DFT results

Within r²SCAN+D4, AsBiSe$_{3}$ (R3m) is found to have a computed band gap of 0.64 eV.

Within G0W0 with spin-orbit coupling, pyrite-type ruthenium disulfide is found to have a computed band gap of 1.32 eV. Measurements on RuS2 (Pa-3) find a band gap of 1.4 eV.

GeHg$_{2}$Se$_{4}$ (I$\bar{4}$) was studied in r²SCAN+rVV10, where its computed band gap equals 0.75 eV. In the lab, it shows an optical gap of 1.17 eV (at an unstated temperature, by diffuse reflectance).

I$_{2}$Te$_{2}$U (C2/m) was studied in HSE06, where its computed band gap equals 1.51 eV.

zirconium disilicide (P6$_{2}$22) was studied in HSE06, where its computed band gap equals 0.00 eV. Measurements on ZrSi2 (Cmcm) find a band gap of 0 eV (metallic, no gap).

HgInSbSe (R3m) (on the lattice of CdInSbSe) was studied in HSEsol, where its computed band gap equals 0.00 eV.

CSY$_{2}$ (R$\bar{3}$m) was studied in HSE06, where its computed band gap equals 0.43 eV.

AsF$_{6}$O$_{2}$P (P$\bar{1}$) (pressure: 4 GPa) was studied in LDA, where its computed band gap equals 4.99 eV.